Computed values

Al3 Co2 Ni3 (P4/mmm) was studied in PET-OMat-S (machine-learned potential), where its formation energy equals -0.40 eV per atom.
Within r²SCAN+rVV10, C16H12Br2N4O2 (P-1) is found to have a formation energy of -0.04 eV per atom.
Hf2 S1 Se5 Ti1 (Cm) was studied in r²SCAN+D3(BJ), where its formation energy equals -1.50 eV per atom.
Within DFT (r2SCAN), GaPOS3 (P1) is found to have a formation energy of -0.91 eV per atom.
K8HC15O(OH)7 (P-1) was studied in r²SCAN+rVV10, where its formation energy equals -0.86 eV per atom.
Cs1 Na2 O4 Si1 Tl1 (Ima2) was studied in r²SCAN+rVV10, where its formation energy equals -2.09 eV per atom.
Within DFT-PBEsol, Ba1 Li4 P4 Sr3 (C2/m) is found to have a formation energy of -0.98 eV per atom.
Within hybrid DFT (HSE06), S1 Sc2 Te2 (C2/c) is found to have a formation energy of -1.60 eV per atom.
Within r²SCAN+rVV10, Ag2 Bi1 Cl6 Rb1 (R3) is found to have a formation energy of -1.22 eV per atom.
Within PET-OMat-S (machine-learned potential), Hg1 Ta8 (I4/mmm) is found to have a formation energy of 0.08 eV per atom.
Within DFT (r2SCAN), Ba7PdAg4 (Cm) is found to have a formation energy of -0.23 eV per atom.
Within PET-MAD-S 1.6 (machine-learned potential), Ag5 Au5 Pt2 (Pmma) (m/n superlattice, m = 2, n = 2) is found to have a formation energy of -0.01 eV per atom.
Co9 Nb1 V2 (P4/mmm) was studied in DFT (r2SCAN), where its formation energy equals -0.03 eV per atom.
Al3 Co1 Ni1 Rh1 (P4mm) was studied in DFT (r2SCAN) (remark: doubtful: it includes the strain energy of another functional's geometry), where its formation energy equals -0.80 eV per atom.
BaScCu2Ge2 (P-3m1) was studied in DFT-PBEsol, where its formation energy equals -0.59 eV per atom.
O5 Te1 U1 (Pbcm) was studied in r²SCAN+rVV10, where its formation energy equals -2.39 eV per atom. Experimentally, it has a formation enthalpy of -1605 kJ/mol, or -2.377 eV/atom (298.15 K, National Bureau of Standards evaluation of thermochemical measurements).